r2SCAN+rVV10 gives Cs3GeSe3 [C2/c, #15] a calculated band gap of 2.04 eV. DD-r2SCANH gives InAl2P3 [I-4m2] a calculated band gap of 2.42 eV. HSE06 hybrid DFT predicts that Mg2Zn3O5 (magnesium zinc oxide) [I4/mmm, #139] (biaxial ε_∥ = +3%, (001) plane) has a calculated band gap of 3.21 eV. In experiments on Zn0.6Mg0.4O (alloy, wurtzite, P63mc), the optical gap is 4.35 eV (film, 298 K, direct-gap plot, excitonic edge, barrier layer, optical transmittance). DFT-LDA gives Lu2Si2O7 [P21/c] a calculated band gap of 4.70 eV. Experimentally, Lu2Si2O7 (C2/m) has an optical gap of 7.15 eV (10 K, exciton peak in synchrotron VUV luminescence excitation).